Simulation summary

Calculations on K$_{4}$UO$_{2}$(PO$_{4}$)$_{2}$ (P4$_{2}$/nmc) with r²SCAN yield a shear modulus of 26.7 GPa, a Young's modulus of 68.8 GPa, a Poisson ratio of 0.29, a density of 3.63 g/cm³, a hydrostatic bulk modulus of 51.6 GPa and a universal anisotropy index of 1.3.
With r²SCAN, we obtain for La$_{4}$Ta$_{4}$W$_{5}$O$_{27}$ (P$\bar{3}$c1) a shear modulus of 95 GPa and a Young's modulus of 244 GPa.
With r²SCAN, we obtain for CALGO (Aem2) a shear modulus of 103 GPa and a Young's modulus of 255 GPa.
With r²SCAN, we obtain for Dy$_{12}$Re$_{5}$C$_{15}$ (P$\bar{6}$2m) a shear modulus of 76.0 GPa, a Young's modulus of 193 GPa, a Poisson ratio of 0.27, a density of 10.1 g/cm³, a hydrostatic bulk modulus of 139 GPa and a universal anisotropy index of 0.63.
With r²SCAN, we obtain for TiNi$_{3}$Al$_{2}$ (P$\bar{3}$m1) a shear modulus of 78.4 GPa, a Young's modulus of 205 GPa, a Poisson ratio of 0.31, a density of 6.28 g/cm³, a hydrostatic bulk modulus of 179 GPa and a universal anisotropy index of 1.1.
Calculations on ZrMnAs$_{2}$ (P4/nmm) with r²SCAN yield a shear modulus of 61.1 GPa, a Young's modulus of 155 GPa, a Poisson ratio of 0.26, a density of 7.05 g/cm³, a hydrostatic bulk modulus of 110 GPa and a universal anisotropy index of 0.19.
With r²SCAN, we obtain for Mn2Si3O8 (P2221) a shear modulus of 31 GPa and a Young's modulus of 78 GPa.
Calculations on Fe$_{3}$(BO$_{3}$)F$_{3}$ (P6$_{3}$/m) with r2SCAN+U yield a shear modulus of 41.7 GPa, a Young's modulus of 110 GPa, a Poisson ratio of 0.32, a density of 4.12 g/cm³, a hydrostatic bulk modulus of 102 GPa and a universal anisotropy index of 0.45.
Calculations on ZrTa$_{2}$C$_{3}$ (P$\bar{3}$m1) with r²SCAN yield a shear modulus of 216 GPa and a Young's modulus of 523 GPa.
With r²SCAN, we obtain for NbO2F (R-3m) a shear modulus of 18 GPa and a Young's modulus of 50 GPa.
Calculations on InGeSiAs (Pmn2$_{1}$) with r2SCAN+rVV10 yield a shear modulus of 42 GPa and a Young's modulus of 105 GPa.
Calculations on CuInHfS$_{3}$ (Cmcm) with r²SCAN yield a shear modulus of 25.3 GPa, a Young's modulus of 63.5 GPa, a Poisson ratio of 0.26, a density of 5.98 g/cm³, a hydrostatic bulk modulus of 39.7 GPa and a universal anisotropy index of 2.5.
With r²SCAN, we obtain for Y$_{2}$Ag (Cmcm) a shear modulus of 29.9 GPa, a Young's modulus of 76.2 GPa, a Poisson ratio of 0.27, a density of 5.90 g/cm³, a hydrostatic bulk modulus of 56.1 GPa and a universal anisotropy index of 0.12.
Calculations on Na$_{2}$HgPb (F$\bar{4}$3m) with r²SCAN yield a shear modulus of 12.2 GPa, a Young's modulus of 32.2 GPa, a Poisson ratio of 0.32, a density of 7.54 g/cm³, a hydrostatic bulk modulus of 29.2 GPa and a universal anisotropy index of 2.7.
With r2SCAN+U, we obtain for MnPt$_{3}$O$_{6}$ (Cmmm) a shear modulus of 77 GPa and a Young's modulus of 206 GPa.
With r²SCAN, we obtain for Bi2B8O15 (P21) a shear modulus of 21.3 GPa, a Young's modulus of 51.3 GPa, a Poisson ratio of 0.20, a density of 4.10 g/cm³, a hydrostatic bulk modulus of 16.0 GPa and a universal anisotropy index of 13.
Calculations on Li$_{8}$Ti$_{12}$B$_{32}$F (R$\bar{3}$m) with r²SCAN yield a shear modulus of 82 GPa and a Young's modulus of 201 GPa.
Calculations on Cu$_{2}$CdSnSeS$_{3}$ (Cm) with r²SCAN yield a shear modulus of 24.6 GPa, a Young's modulus of 65.8 GPa, a Poisson ratio of 0.34, a density of 5.04 g/cm³, a hydrostatic bulk modulus of 68.7 GPa and a universal anisotropy index of 0.96.
With r²SCAN, we obtain for LuScPdB$_{3}$C$_{3}$Bi (R3) a shear modulus of 66 GPa and a Young's modulus of 165 GPa.
Calculations on Ca$_{2}$Ru$_{2}$Si$_{2}$C (C2/m) with r²SCAN yield a shear modulus of 61.5 GPa, a Young's modulus of 152 GPa, a Poisson ratio of 0.24, a density of 4.80 g/cm³, a hydrostatic bulk modulus of 95.7 GPa and a universal anisotropy index of 0.39.
Calculations on Rb$_{8}$IrSi$_{45}$ (P$\bar{4}$m2) with r²SCAN yield a shear modulus of 56 GPa and a Young's modulus of 136 GPa.
Calculations on Mg$_{3}$Ga$_{2}$Al$_{2}$ (Immm) with r²SCAN yield a shear modulus of 23.1 GPa, a Young's modulus of 61.4 GPa, a Poisson ratio of 0.33, a density of 3.40 g/cm³, a hydrostatic bulk modulus of 58.7 GPa and a universal anisotropy index of 0.19.
Calculations on Ti$_{2}$TaMo$_{2}$ (R$\bar{3}$m) with r²SCAN yield a shear modulus of 65 GPa and a Young's modulus of 175 GPa.
Calculations on Gd$_{3}$Y$_{13}$O$_{24}$ (C2) with r²SCAN yield a shear modulus of 64.5 GPa, a Young's modulus of 169 GPa, a Poisson ratio of 0.31, a density of 5.54 g/cm³, a hydrostatic bulk modulus of 147 GPa and a universal anisotropy index of 0.11.
With r2SCAN+rVV10, we obtain for chalcopyrite CdGeAs2 (I-42d) a shear modulus of 30.9 GPa, a Young's modulus of 79.8 GPa, a Poisson ratio of 0.29, a density of 5.58 g/cm³, a hydrostatic bulk modulus of 64.0 GPa and a universal anisotropy index of 0.73. Experiment gives it a shear modulus of 28 GPa, a Young's modulus of 76 GPa, a Poisson's ratio of 0.32, a density of 5.6 g/cm³ (crystalline state) and a bulk modulus of 69.9 GPa (from the measured elastic constants of Hailing et al. 1982).
Calculations on Mg$_{8}$RhBi$_{2}$ (C2/m) with r²SCAN yield a shear modulus of 9.9 GPa, a Young's modulus of 27.6 GPa, a Poisson ratio of 0.39, a density of 4.73 g/cm³, a hydrostatic bulk modulus of 39.9 GPa and a universal anisotropy index of 2.3.
With r2SCAN+U, we obtain for Li3VF6 (Pna21) a shear modulus of 28.6 GPa, a Young's modulus of 74.3 GPa, a Poisson ratio of 0.30, a density of 3.07 g/cm³, a hydrostatic bulk modulus of 60.3 GPa and a universal anisotropy index of 0.19.
With r²SCAN, we obtain for Hf5ZrC6 (C2/m) a shear modulus of 191 GPa, a Young's modulus of 453 GPa, a Poisson ratio of 0.19, a density of 11.6 g/cm³, a hydrostatic bulk modulus of 243 GPa and a universal anisotropy index of 0.01.
With r²SCAN, we obtain for CuAu-I-type platinum manganese a shear modulus of 95 GPa and a Young's modulus of 242 GPa.
Calculations on Pd6AlSn (P4/mmm) with r²SCAN yield a shear modulus of 49.7 GPa, a Young's modulus of 136 GPa, a Poisson ratio of 0.37, a density of 10.7 g/cm³, a hydrostatic bulk modulus of 173 GPa and a universal anisotropy index of 1.8.
Calculations on BaY2Pt9 (R-3m) with r²SCAN yield a shear modulus of 58.5 GPa, a Young's modulus of 158 GPa, a Poisson ratio of 0.35, a density of 15.1 g/cm³, a hydrostatic bulk modulus of 171 GPa and a universal anisotropy index of 0.72.
With r²SCAN, we obtain for Ag2BeSiSe4 (I-4) a shear modulus of 19.0 GPa, a Young's modulus of 51.8 GPa, a Poisson ratio of 0.36, a density of 5.29 g/cm³, a hydrostatic bulk modulus of 61.3 GPa and a universal anisotropy index of 0.51.